First-principles data

AuClO (P21/c) was studied in HSE06, where its calculated smallest valence-to-conduction band separation at the same k-point equals 1.83 eV.
B4ThV (Cmmm) was studied in r²SCAN, where its magnetic moment equals 0.0 μB per atom.
N4TaTiZr2 (P4/mmm) was studied in PBEsol, where its bulk elastic modulus equals 296 GPa.
Within r²SCAN, AsCNb3 (Pnma) is found to have a density of 8.16 g/cc, an energy relative to competing phases of 22 meV per atom, a cohesive energy of 6.61 eV per atom and an electronic DOS g(E_F) of 0.58 per eV per atom.
Within PET-OMAD-S (machine-learned potential), cassiterite (O2Sn) (pressure: 1.5 GPa) (remark: without LO-TO splitting) is found to have a highest phonon wavenumber at q = 0 (without LO–TO splitting) of 734 cm⁻¹. When O2Sn (rutile, P42/mnm) at ambient pressure is measured, the highest zone-centre phonon is 779.5 cm⁻¹ (powder, 80 K, Raman spectroscopy).
NaCl-type AsY was studied in PBE, where its electronic density of states near the Fermi level (within about 0.2 eV) equals 0.114 states/eV per atom, its free-carrier plasma energy averaged over all directions equals 2.483 eV and its direction-averaged ρλ equals 57.10 10⁻¹⁶ Ω m².
Within PBEsol, A-La2O3 (pressure: 7.5 GPa) (remark: without LO-TO splitting) is found to have a highest phonon wavenumber at q = 0 (without LO–TO splitting) of 460 cm⁻¹. When La2O3 (P-3m1) at ambient pressure is measured, the highest zone-centre phonon is 408 cm⁻¹ (single crystal, Raman spectroscopy).
Within r2SCAN+rVV10, α-GeSe (Pnma) is found to have a min. optical phonon freq. (Γ point) of 41 cm⁻¹ and a highest Γ-point phonon frequency including LO–TO splitting of 232 cm⁻¹.